DFT results

| Compound | Space group | System | experiment | Functional | Remark | Result |
|---|---|---|---|---|---|---|
| Ti<sub>4</sub>Al<sub>5</sub> | #139 | - | - | DFT (r2SCAN) | - | V<sub>zz</sub> at the Ti nucleus 0.29 ×10²¹ V/m²; titanium electric field gradient (EFG) asymmetry parameter 0.44; magnitude of e²qQ/h at the Ti site 1.74 MHz; highest-frequency Ti NQR line 0.365 MHz |
| monoclinic AgSCN | - | mobile holes (h⁺) | - | HSE06 + spin-orbit coupling | - | Seebeck coefficient α for a doping density of 1e+18/cm³ at 600 K 653 uV/K; Seebeck coefficient α for a doping density of 1e+19/cm³ at 600 K 455 uV/K; Seebeck coefficient α for a doping density of 1e+20/cm³ at 600 K 260 uV/K; Seebeck coefficient α for a doping density of 1e+21/cm³ at 600 K 93 uV/K |
| La<sub>2</sub>Sb | #129 | - | La2Sb (I4/mmm): volume = 32.32 Å³/atom (diffraction) | MACE-MPA-0 (machine-learned potential) | - | cell volume per atom 33.0 Å^3/atom |
| CrGeRuO<sub>6</sub> | #102 | temperature: 300 | - | r2SCAN+U | without scattering by spins | r2SCAN+U Boltzmann-transport lattice thermal conductivity κ<sub>l</sub> along the highest-κ direction at 300 K 28.18 W/mK; average lattice thermal conductivity of the isotopically pure crystal at 300 K (BTE, r2SCAN+U) 27.45 W/mK; κ<sub>ph</sub>,a (300 K, r2SCAN+U BTE) 25.78 W/mK; lattice thermal conductivity along the b axis at 300 K (BTE, r2SCAN+U) 25.78 W/mK; lattice thermal conductivity along the c axis at 300 K (BTE, r2SCAN+U) 28.18 W/mK |
| BaZnBiH | #156 | - | - | hybrid DFT (HSE06) | - | unit cell dimension a 4.653 Å; cell parameter along the c axis 5.276 Å; density 6.927 g/cc; mean nearest-neighbour distance 2.234 Å; mean Ba–neighbor distance (3 nearest neighbors) 2.720 Å |
| amorphous Hf53Zr47 oxynitride with 13% N | - | - | - | r2SCAN with HSE06's shift | a learned potential made the glass | computed Tauc gap 3.953 eV; refractive index at a wavelength of 633 nm 2.249 |
| V<sub>2</sub>W<sub>3</sub>O<sub>12</sub> | #60 | - | - | DFT (r2SCAN) | - | total magnetic moment per atom 0.24 Bohr magnetons per atom |
| Cu<sub>2</sub>HfSn | #194 | - | - | DFT (r2SCAN) | - | B<sub>0</sub> 133 GPa |